Compound	Space group	System	measured	Functional	Remark	Formation energy [eV per atom]
PbSnSe2	P4/mmm	-	-	SCAN	-	-0.45
Be$_2$C (beryllium carbide)	No. 225	-	formation enthalpy -0.405 eV/atom (298 K)	revPBE	-	-0.21
Ta$_2$SiGe$_3$	No. 5	-	-	vdW-DF3-opt2	doubtful: it includes the strain energy of another functional's geometry	-0.24
La$_2$NAs	No. 129	-	-	optPBE-vdW	-	-1.48
Li$_2$SiTe$_3$	No. 9	-	-	HSE06	-	-0.64
Ti$_2$Nb$_5$B	No. 63	-	-	PBEsol	-	-0.18
ZrSc$_2$Ti$_3$Sn$_3$	No. 38	-	-	r2SCAN+SOC	-	-0.48
TeAsBr	No. 12	-	-	vdW-DF-cx	-	-0.45
Ag2Hg2GeO4	I222	-	-	HSEsol	-	-0.69
TiVNbN$_3$	No. 156	-	-	LDA	-	-1.67
SrAuP	P-6m2	-	-	r2SCAN+rVV10	doubtful: it includes the strain energy of another functional's geometry	-1.03
RbSc$_5$Se$_8$	No. 12	-	-	SOGGA	doubtful: it includes the strain energy of another functional's geometry	-1.65
rhombohedral cerium silver fluoride CeAg3F8	R-3m	-	-	r2SCAN	-	-2.38
Hf$_5$Mn$_4$Cu	No. 123	-	-	r2SCAN	-	-0.04
Li2Ca2Sc3Ni4Zn3Sb7	I-4m2	-	-	HSE06	-	-0.75
Y$_2$PtAu	No. 225	-	-	mBEEF	-	-1.17
Ca3Ag4Zn4	C2/m	-	-	r2SCAN	-	-0.23
C$_9$H$_7$I$_2$Mo	No. 2	-	-	r2SCAN+rVV10	-	-0.01
Rb$_2$ThAu$_2$Se$_4$	No. 12	-	-	PBEsol	-	-1.04
KIBr$_2$	No. 194	-	-	r2SCAN	-	-1.17
HfFeAl	No. 63	-	-	r2SCAN	-	-0.39
Sr$_3$TiAl$_2$O$_9$	No. 164	-	-	vdW-DF-cx	doubtful: it includes the strain energy of another functional's geometry	-3.05
VCu$_2$Ge	No. 139	-	-	r2SCAN	doubtful: it includes the strain energy of another functional's geometry	0.09
MoPt2-type VPt2	Immm	-	formation enthalpy -111.6 kJ/mol, or -0.3856 eV/atom (direct synthesis calorimetry at 1473 K)	rSCAN	doubtful: it includes the strain energy of another functional's geometry	-0.59
NpGeBr$_6$	No. 12	-	-	r2SCAN+rVV10	-	-1.21
La$_2$Ce$_2$Au$_3$Ga	No. 25	1 + 1 superlattice	-	PBEsol	-	-0.59
AgCuGa$_2$Te$_3$S	No. 8	-	-	r2SCAN	-	-0.38
ThPt$_2$	No. 139	-	-	r2SCAN	-	-1.33
BaIr	No. 194	-	-	PBEsol	doubtful: two programs disagree under PBEsol	-0.16
CaCu$_2$P	No. 119	-	-	PET-OMat-S (machine-learned potential)	-	-0.45
NiRh$_2$InB	No. 123	-	-	r2SCAN	-	-0.40
Cd$_2$(C$_4$O$_4$)(OH)$_2$	No. 61	-	-	r2SCAN+rVV10	-	-0.91